Calculated properties

FeSc2VO6 (P1) was studied in r2SCAN+U, where its CBM effective mass equals 28.00 m0.
Within r2SCAN+rVV10, Ge2SeTe (Pmn21) is found to have a CBM effective mass of 0.31 m0.
Cs₂KLa₃Te₃Se₃ (P1) was studied in r²SCAN (remark: doubtful), where its CBM effective mass equals 0.64 m0.
Within r²SCAN, BiAsO4 (I41/a) is found to have a CBM effective mass of 0.59 m0.
Within r2SCAN+rVV10, CsPbI2Cl (P4/mmm) is found to have a CBM effective mass of 0.20 m0.
Within r2SCAN+rVV10, C₁₁H₁₀N₂O₄ (P1̄) is found to have a CBM effective mass of 4.60 m0.
Hg₂CdS₃ (Cc) was studied in r2SCAN+rVV10, where its CBM effective mass equals 0.06 m0.
Within r²SCAN, KBaInF₆ (P3̄1c) is found to have a CBM effective mass of 0.61 m0.
ordered Mg₀.₇₅Cd₀.₂₅O (Cmmm) was studied in r²SCAN, where its CBM effective mass equals 0.32 m0.
Fr₂AuOH (P2₁/m) was studied in r2SCAN+rVV10, where its CBM effective mass equals 0.55 m0.
SrAu₂S₄ (I4₁/a) was studied in r²SCAN, where its CBM effective mass equals 1.10 m0.
Within r2SCAN+U, Tl₂MgMnF₆ (Fm3̄m) is found to have a CBM effective mass of 0.49 m0.
BaMgTeSe (Pm) was studied in GGA-PBEsol (remark: doubtful), where its CBM effective mass equals 0.54 m0.
Within r2SCAN+U, Ba₃Fe₂WO₉ (P3̄m1) is found to have a CBM effective mass of 3.90 m0.
Na2SiMoN4 (I-4) was studied in r2SCAN+D3(BJ)-ATM, where its CBM effective mass equals 1.52 m0.
Within r²SCAN, ordered In₀.₄Ga₀.₆P (Imm2) (-0.8% (100) biaxial strain) (remark: doubtful) is found to have a CBM effective mass of 0.13 m0.
LiNbO3-type zinc tin trioxide was studied in r²SCAN, where its CBM effective mass equals 0.22 m0.
Within HSE06 with spin-orbit coupling where it matters, over all directions, SrZn2O3 (Immm) is found to have a CBM effective mass of 0.32 m0.
Within r2SCAN+D3(BJ), BaSrBiF (P4/nmm) (remark: doubtful) is found to have a CBM effective mass of 1.15 m0.
Within r²SCAN, Ag₄Zn₂Si₂Se₃S₅ (P1) is found to have a CBM effective mass of 0.19 m0.
Within r²SCAN, barium monoaluminate (BaAl₂O₄) (Ama2) is found to have a CBM effective mass of 0.48 m0.
KNaCdSnS₄ (I4̄) (+0.75% shear, axes [100] and [001]) was studied in r²SCAN, where its CBM effective mass equals 0.32 m0.
CaTi₅O₁₁ (Pnma) was studied in r²SCAN, where its CBM effective mass equals 4.20 m0.
C16H17NO4SZn (P21) was studied in r2SCAN+rVV10, where its CBM effective mass equals 16.00 m0.
Within HLE17, bismuth oxyselenide (Bi₂O₂Se) (I4/mmm) (uniaxially strained by -0.8% along [100]) is found to have a CBM effective mass of 0.21 m0. When unstrained Bi2O2Se (I4/mmm) is measured, the electron mass is 0.13 m_e (in the basal plane, Shubnikov-de Haas oscillations).
Within r2SCAN+U, InCrO₃ (Pnma) is found to have a CBM effective mass of 0.36 m0.
C₂₀H₁₆Br₂ (P1̄) (-0.75% (001) biaxial strain) was studied in HSE06+D3, where its CBM effective mass equals 1.68 m0.
Sr2FeAsO6 (I4/m) (spins ferromagnetic) was studied in HLE17, where its CBM effective mass equals 0.58 m0.
PrWN₃ (R3c) was studied in r²SCAN, where its CBM effective mass equals 1.10 m0.
Ag₂CdGeTe₂Se₂ (Fmm2) was studied in HSE06 + spin-orbit coupling, where its CBM effective mass equals 0.10 m0.
Ga₃AlTeSe₃ (P3m1) (under an applied pressure of 3 GPa) was studied in HSE06+D3, where its CBM effective mass equals 0.40 m0.
Within r²SCAN, Na₂LaYS₄ (P2/m) is found to have a CBM effective mass of 0.67 m0.